Computed values

compound, space group, system, experiment, functional, remark, result
Ba3Sn5 (001) surface, #63, terminated by Sn over BaSn3, -, r²SCAN, -, vacuum work function 4.02 eV
Rb2NaRhF6, #225, -, "density 4.42 g/cm³ (elpasolite, powder)", r²SCAN, -, convex hull distance ΔE_hull 0.0 meV per atom; cohesive energy 3.99 eV atom⁻¹; calculated density 4.50 g cm⁻³
MgV3O8, P21/c, -, -, r2SCAN+U, -, effective density of states at the valence band edge at 300 K 1.2e+21 cm⁻³; separation of the two highest valence bands in the VBM spin channel 0.00 eV; separation of the valence-band edges of the two spin channels 1.38 eV
Sc2PdCu, Fm-3m, -, -, r²SCAN, -, bulk modulus K 108 GPa
CrFe3S4, #215, -, -, MACE-MPA-0 (machine-learned potential), -, bulk modulus K 43 GPa
dehydroxylated pyrophyllite (Al2Si4O11), P-1, -, -, r2SCAN+rVV10, -, heat of formation -3.10 eV atom⁻¹
YCu3(OH)6Cl3, P-3m1, -, -, r²SCAN, -, H c-axis RMS displacement at 298 K 0.123 angstrom; rms displacement of H perpendicular to c at 298 K 0.180 angstrom; Cl c-axis RMS displacement at 298 K 0.105 angstrom; rms displacement of Cl perpendicular to c at 298 K 0.155 angstrom
Mg6ZnIn3, #11, -, -, r²SCAN, -, mean Bader charge on magnesium atoms 1.33 e; mean Bader charge on zinc atoms -1.74 e; mean Bader charge on indium atoms -2.07 e
C12H9ClMnN8, P-1, -, -, r²SCAN, -, slowest spin-wave velocity vsw 0.23 km s⁻¹
Co3Sn2S2, #166, -, "ordered moment 0.3 μB (rhombohedral shandite, for Co, earlier transport measurements as cited)", BEEF-vdW, -, spin magnetic moment μS on the cobalt atom 0.38 Bohr magnetons
Sr3Fe2PbO9, P-3m1, -, -, GGA-PBEsol, -, V/N 12.3 A^3/atom
SrMn7O12, Im-3, -, -, r2SCAN+U, -, G 81.9 GPa; elastic modulus 216 GPa; Poisson ratio 0.32; calculated density 5.39 g cm⁻³; bulk modulus B 197 GPa; AU 0.01
MgNiGe2O6, C2/c, -, -, HSE, -, maximum absolute local magnetic moment on Ni (atomic-sphere integration) 1.73 Bohr magnetons
C2H4P4, #9, -, -, MGGAC, -, calculated Eg 2.81 eV
ScPd2Sn0.75Al0.25, Fm-3m, random alloy, -, r²SCAN, -, mixing enthalpy -4.0 meV per atom; regular-solution interaction parameter -0.085 eV per shared site; calculated density 8.58 g cm⁻³; relative excess volume V^E/V_Vegard 0.2 %
M′-type samarium tantalate, -, -, -, r²SCAN, 4f levels left out, slope of Eg versus pressure 6.4 meV/GPa; calculated band gap volume deformation potential -1.03 eV; calculated logarithmic volume derivative of the minimum direct bandgap -2.62 eV; bulk modulus B 159 GPa